Computed values

Ru3Zn (space group P4/mmm), cell parameters taken from Co3Zn; SCAN+rVV10; N(E) within ~0.2 eV of EF 0.806 states/eV per atom; mean carrier speed at the Fermi energy 5.094 10⁵ m/s
molybdenum(III) oxide (Mo2O3) (space group R-3c), transition: Néel; r²SCAN+U fit to orders; Néel temperature in the mean-field approximation from a fit to the energies of magnetic configurations 1216 K; Curie–Weiss temperature ΘCW from exchange parameters fitted to magnetic orderings -1286 K; spin-wave bandwidth (total-energy mapping method) 206 meV; spin-wave velocity vsw from exchange constants fitted to different magnetic orders 56.3 km s⁻¹
α-GeSe (space group Pnma); B3LYP (remark: it relaxed far from the starting structure; of the electrons alone, at long wavelengths); index of refraction 2.66; optical anisotropy Δn 0.669 [experiment: refractive index = 4.25 (at 589 nm)]
cubic ZrOS (110)/tetragonal CuInSe2 (110); r²SCAN+rVV10; work of separation 1.10 J/m^2; shortest interatomic distance across the interface 2.26 angstrom; dipole-induced potential shift at the interface -0.216 eV
orthorhombic black phosphorus; r²SCAN+rVV10 (remark: without LO-TO splitting); maximum zone-center phonon frequency (no LO-TO splitting) 477 1/cm [experiment: highest zone-centre phonon = 467 cm⁻¹ (orthorhombic A17 black phosphorus, Raman)]
a-In–Ga–Zn–O (14.3 at.% In, 14.3 at.% Ga, 14.3 at.% Zn and 57.1 at.% O), indium monovacancy (V_In), average over sites; hybrid DFT (HSE06) (remark: this method missed its lab check; a learned potential made the glass; only 2 of 6 sites gave a value); vertical trap level above the valence band edge for q = -3 → -2 0.74 eV; EC − Et, vertical transition -3 → -2 1.96 eV
Bi8Se7(0001) surface (space group P-3m1), terminated by Se over Bi, Se, Bi, Se, Bi, Bi, Se, Bi, Se, Bi, Se, Se, Bi, Se, Bi, Se, Bi, Bi, Se, Bi, Se, Bi, Se, Bi, Bi, Se, Bi, Se, Bi, Se and Se; r²SCAN+rVV10; work function φ 5.00 eV
LiTaIrGa (space group F-43m); r²SCAN shifted to the HSE06 gap; long-wavelength index of refraction 4.10; electronic contribution to the dielectric constant 16.8; index of refraction at 589 nm 5.45; direct absorption onset at α = 1 μm⁻¹ 2.09 eV; theoretical offset of the absorption onset above the band gap 0.64 eV; direct absorption onset at α = 10 μm⁻¹ 2.30 eV
Ni2CuSn (space group Fm-3m), (111) surface, ending in Ni over Sn; DFT (r2SCAN); work function φ 4.49 eV
LaBeH5 (space group Imm2); DFT (r2SCAN); La-5d N(EF) per eV per La atom 0.15; La-4f N(EF) per eV per La atom 0.024; H-1s N(EF) per eV per H atom 0.006
ZrTeS (space group R3m); r²SCAN+rVV10; bulk elastic modulus 30 GPa
Cr2Se2S (space group Pna2_1); r²SCAN+rVV10 fit to orders, Monte Carlo; TC (energy-mapping method) 378 K